Calculated properties

Crystal, Symmetry, System, Method, Remark, Result, experiment
"interface of PbHfO3 with PbSnO3, strained to PbHfO3 (001)", -, -, a dielectric-dependent hybrid + SOC, this method failed a lab check: barrier for electrons, conduction band offset ΔE_c (positive if lower in PbHfO3) -0.795 eV, -
cesium lithium mercury fluoride Cs2LiHg3F12, "R-3, no. 148", -, DFT-r2SCAN, -, "electron effective mass for density of states calculations 23 m_0; effective density of states in the conduction band at 300 K 2.8e+21 cm^-3; energy difference from the first conduction band to the next with the same spin 0.00 eV; hole mass 38 m_0; m*_DOS,h 23 m_0; effective valence band density of states (300 K) 2.7e+21 cm^-3", -
chalcopyrite CdSnAs2, I-42d, As vacancy, DFT-HSE06, -, (+1/0) donor level above the valence band 0.28 eV; (+1/0) donor level below the conduction band 0.00 eV, -
Sn0.69In0.22Ga0.09O1.845 glass, -, -, r2SCAN+rVV10, a learned potential made the glass, "c_v (harmonic, 100 K) 0.159 J/g·K; c_v (harmonic, 150 K) 0.237 J/g·K; c_v (harmonic, 200 K) 0.297 J/g·K; c_v (harmonic, 250 K) 0.343 J/g·K; c_v (harmonic, 300 K) 0.376 J/g·K; c_v (harmonic, 400 K) 0.419 J/g·K", -
Sc-Hf-Zr compound ScHfZr14, "Amm2, no. 38", -, DFT-r2SCAN, -, formation enthalpy 0.06 eV per atom, -
Ba3V2O8 (0001) with a BaCu2O2 (100) overlayer, -, -, r2SCAN+rVV10, -, work of separation W_sep 0.817 J/m²; closest atomic contact across the interface 1.82 Å; interface dipole barrier 1.37 eV, -
thorium ruthenium silicide ThRu2Si2, "Fddd, no. 70", slab: large, RPBE, +0.98 eV on another face, ΔE_H* − ΔE_N* (RPBE) 0.52 eV, -
Ca-Pd-Zn compound CaPd8Zn4, "I4/mmm, no. 139", -, DFT-r2SCAN, -, maximum ρλ over the transport axes 16.5 ×10⁻¹⁶ Ω m², -
W-Fe-Co compound WFeCo2, "P4/mmm, no. 123", -, DFT-r2SCAN, -, V/N 11.6 Å^3/atom, -
Rb3PSe4, "I-43m, no. 217", same cell size and shape as Rb3SbSe4, DD-r2SCANH, -, calculated band gap E_g 3.85 eV, -
InBi (102) on YScO3 (110), -, -, r2SCAN+rVV10 with HSE06 band edges, this method failed a lab check: a barrier's change between two metals on one substrate, n-type SBH 2.87 eV; p-type SBH 3.44 eV, -
potassium thallium tungsten fluoride KTlWF6, "P-31c, no. 163", -, DFT-HSE06, -, calculated direct gap E_g^dir 2.02 eV, -
MgCd3S3Se, "P3m1, no. 156", at a pressure of 2 GPa, HSE03, -, frequency of the lowest Γ-point optical mode (negative values denote imaginary frequencies) 31.96 1/cm, -
CdSn2IBr5, "Cm, no. 8", -, rVV10, -, formation enthalpy -1.04 eV per atom, -
trihafnium tetranitride, "Fd-3m, no. 227", -, DFT-r2SCAN, -, magnetic moment 0.00 Bohr magnetons per atom, -
yttrium aluminum nitride Y6Al2N, "Fm-3m, no. 225", -, DFT-r2SCAN, -, electron count per formula unit in the interstitial region 0.69, -
Tb-Rh-In compound TbRhIn, "P-62m, no. 189", "(0001) surface, outermost layer Tb3Rh, subsurface Rh2In3 and, on the other side, outermost layer Rh2In3, subsurface Tb3Rh", DFT-r2SCAN, -, avg. surface energy γ_s 1.36 J/m²; directionally averaged mean tensile surface stress f 0.8 N/m, -
WVSiGe3, "Amm2, no. 38", -, DFT-HSE06, -, calculated band gap E_g 0.00 eV, -
lanthanum silicide La3Si2, "Immm, no. 71", -, DFT-r2SCAN, -, V_zz at the Si nucleus -2.77 ×10²¹ V/m²; asymmetry parameter η of the Si EFG tensor 0.36, -
cerium dialuminide, "Fd-3m, no. 227", -, HSEsol, -, V/N 21.5 Å^3/atom, volume = 21.74 Å³/atom (diffraction)
Sr-Mg-Al compound SrMg5Al2, "Immm, no. 71", -, DFT-r2SCAN, -, interband contribution to ε_2 at 0.5 eV 34; interband contribution to ε_2 at 0.75 eV 23; interband contribution to ε_2 at 1 eV 18; interband contribution to ε_2 at 1.25 eV 27; interband contribution to ε_2 at 1.5 eV 45; interband contribution to ε_2 at 2 eV 30, -
CoAl2O4, Fd-3m, -, r2SCAN+U, -, distance to the convex hull 0.0 meV atom⁻¹; density ρ 4.41 g cm⁻³, density = 4.37 g/cm³ (293 K)
Hf-Fe-Zn compound Hf5Fe4Zn, "P4/mmm, no. 123", -, DFT-r2SCAN, -, calculated E_gap with SO coupling 0.00 eV, -
Cu-Au-In compound CuAu8In2, "C2/m, no. 12", -, DFT-r2SCAN, -, unscreened plasma energy of the conduction electrons 7.13 eV; lowest principal unscreened plasma frequency 6.47 eV; plasmonic quality factor −ε_1/ε_2 at 633 nm 1.4; solar absorptance at zero transmittance 22 %; daylight transmission at 10 nm thickness 35 %; bandwidth of hyperbolic dispersion 0.00 eV, -